When TiClF3 in I4/m is calculated with r2SCAN+rVV10, the cell volume per atom is 16.9 A^3/atom. We ran PET-OMat-S (machine-learned potential) on BaCu2S2 in I4/mmm and found that its cell volume per atom is 19.4 A^3/atom. When BaCu2S2 (Pnma) is measured, the volume is 19.67 Å³/atom (diffraction). When fcc Cu is calculated with SevenNet-l3i5 (machine-learned potential), the cell volume per atom is 11.8 A^3/atom. In experiments on it, the volume is 11.79 Å³/atom (293 K, diffraction). We ran PBEsol on TlAgPb2F6 in P3m1 and found that its cell volume per atom is 17.4 A^3/atom. We ran HSE06 on YSnSbO6 in P312 and found that its cell volume per atom is 13.0 A^3/atom. When Si3P2 in P2_1/m is calculated with r2SCAN, the cell volume per atom is 21.2 A^3/atom. When TiZrN2 in P-6m2 is calculated with r2SCAN, the cell volume per atom is 10.8 A^3/atom. We ran PBEsol on fluorite-type LaH2 in Fm-3m (at 5 GPa) and found that its cell volume per atom is 13.7 A^3/atom. In experiments on LaH2 (Fm-3m) at ambient pressure, the volume is 15.09 Å³/atom (diffraction). We ran GFN1-xTB (tight binding) on wurtzite BAs in P63mc and found that its cell volume per atom is 13.1 A^3/atom. As measured, BAs (F-43m) has a volume of 13.63 Å³/atom (diffraction). When CoO(OH) in P6_3mc is calculated with r2SCAN+rVV10, the cell volume per atom is 7.6 A^3/atom. In experiments on CoO(OH) (P63/mmc), the volume is 7.77 Å³/atom (diffraction). When PtS in P42/mmc (-3% biaxial strain in the (001) plane) is calculated with PBEsol, the cell volume per atom is 17.7 A^3/atom. Experimentally, unstrained PtS (P42/mmc) has a volume of 18.36 Å³/atom (diffraction). When B1 SrTe is calculated with LDA, the cell volume per atom is 35.0 A^3/atom. We ran r2SCAN+U on MnUF6 in Fm-3m and found that its cell volume per atom is 19.8 A^3/atom. We ran PBE on Cr2AlB2 MAB phase and found that its cell volume per atom is 9.5 A^3/atom. When Ba2NbRuO6 in Fm-3m is calculated with MACE-MPA-0 (machine-learned potential), the cell volume per atom is 13.9 A^3/atom. When CsKNaAs in F-43m is calculated with r2SCAN, the cell volume per atom is 31.9 A^3/atom. We ran r2SCAN on ZrNbGe2 in Cmcm and found that its cell volume per atom is 18.7 A^3/atom. When zinc-blende CdTe is calculated with r2SCAN+D3(BJ), the cell volume per atom is 34.7 A^3/atom. In experiments on it, the volume is 34.01 Å³/atom (diffraction). When cubic Na3PSe4 in I-43m is calculated with r2SCAN, the cell volume per atom is 24.4 A^3/atom. When BaCdIn3 in I-4m2 is calculated with r2SCAN, the cell volume per atom is 29.5 A^3/atom. We ran PBEsol on ZrF2 in I4/mmm and found that its cell volume per atom is 12.4 A^3/atom. We ran r2SCAN+rVV10 on CsPO3 in Pnma and found that its cell volume per atom is 19.0 A^3/atom. When Tb2MgS4 in Cmc21 is calculated with r2SCAN, the cell volume per atom is 21.8 A^3/atom. When beta-SiC (P = 10 GPa) is calculated with Tersoff (force field), the cell volume per atom is 9.9 A^3/atom. When SiC (F-43m) at ambient pressure is measured, the volume is 10.35 Å³/atom (diffraction). When CsCl-type InRh is calculated with r2SCAN, the cell volume per atom is 16.4 A^3/atom. Measurements on InRh (Pm-3m) find a volume of 16.32 Å³/atom (diffraction). When rock-salt CaTe in Fm-3m (P = 4 GPa) is calculated with PBEsol, the cell volume per atom is 28.7 A^3/atom. Experiment gives CaTe (Fm-3m) at ambient pressure a volume of 31.93 Å³/atom (diffraction). We ran r2SCAN+rVV10 on AgCa2InSe4 in Cmmm and found that its cell volume per atom is 24.2 A^3/atom. We ran r2SCAN on CuZn in P4/nmm and found that its cell volume per atom is 12.5 A^3/atom. Experimentally, CuZn (Pm-3m) has a volume of 12.77 Å³/atom (diffraction). When BaTiSe3 in Pnma is calculated with r2SCAN, the cell volume per atom is 26.0 A^3/atom. When Na4Ru(NO2)6·H2O in C2/c is calculated with r2SCAN, the cell volume per atom is 11.8 A^3/atom. Experiment gives it a volume of 11.95 Å³/atom (293 K, diffraction). When BaTlSn4 in P6/mmm is calculated with r2SCAN, the cell volume per atom is 31.0 A^3/atom. When GeSi3 in P3m1 (uniaxially strained by -1% along [0001]) is calculated with GFN1-xTB (tight binding), the cell volume per atom is 22.4 A^3/atom.